DFT results

| formula | symmetry | system | functional | result | experiment |
|---|---|---|---|---|---|
| Ag2InGaTe2Se2 | C2 | (20-1) surface, ending in AgGaSe2 over AgInTe2, from the bulk band edges | HSE06 hybrid DFT | surface ionization energy 5.8 eV | - |
| Ru2ZrIn | Fm-3m | - | r2SCAN meta-GGA | ε_2 at 0.5 eV excluding the intraband (Drude) term 66; ε_2 at 0.75 eV excluding the intraband (Drude) term 12; ε_2 at 1 eV excluding the intraband (Drude) term 15; ε_2 at 1.25 eV excluding the intraband (Drude) term 12; ε_2 at 1.5 eV excluding the intraband (Drude) term 16; ε_2 at 2 eV excluding the intraband (Drude) term 26 | - |
| Mn4WNb | P6_3mc | double counting: fixed, bands: r2scan, kelvin: 600 | r2SCAN+DMFT at 600 K with a fixed double counting | share of the density of states projected onto magnetic ions at the poorer gap edge in dynamical mean-field theory (0 if there is no gap or a wide band sets it) 0.00 % | - |
| SiO2 | Pnnm | - | r2SCAN meta-GGA | formation energy per atom -3.0 eV per atom | SiO2 (phase not stated): formation enthalpy = -910.9 kJ/mol (298 K) |
| CaAl2Si3O10·2H2O | Cc | - | r2SCAN meta-GGA | electric field gradient (EFG) V_zz at calcium nuclei 2.56 ×10²¹ V/m²; asymmetry parameter of the electric field gradient at Ca 0.12; magnitude of e²qQ/h at the Ca site 2.53 MHz; position of the highest-frequency peak in the calcium NQR spectrum 0.541 MHz | - |
| Al6Cu6Pu | Immm | - | r2SCAN meta-GGA | DOS(E_F) 0.35 per eV per atom | - |
| Cu4Ca3Ba2TlO11 | Pmm2 | - | r2SCAN meta-GGA | shortest Cu–O distance 1.91 Å; shortest Tl–O distance 2.11 Å; shortest Ca–O distance 2.38 Å; shortest Ba–O distance 2.67 Å | - |
| spinel ZnFe2O4 | Fd-3m | - | RPBE | isotropic modulus of rigidity 57.3 GPa; E (polycrystalline average) 152 GPa; orientation-averaged Poisson's ratio 0.323; C11 194 GPa; C12 118 GPa; C13 118 GPa | shear modulus = 62.5 GPa (single crystal, Hill average of ultrasonic elastic constants of Watanabe et al.), C11 = 233.8 GPa (single crystal, 0 K, ultrasound velocity), C12 = 148.4 GPa (ultrasonic phase comparison) |
| Ti2Zn3Ga3 | Pmmm | - | r2SCAN meta-GGA | shortest Zn–Ga distance 2.71 Å; shortest Ti–Ga distance 2.72 Å | - |
| SnPd | Pnma | - | r2SCAN meta-GGA | spectral extent of optical hyperbolicity 0.00 eV; average interband contribution to Im(ε) in the 800–2500 nm range 31 | - |
| TaNb4C5 | Immm | - | r2SCAN meta-GGA | B_0 318 GPa | - |
| Ti4NbRh3 | P4/mmm | - | r2SCAN meta-GGA | DOS(E_F) 0.96 per eV per atom | - |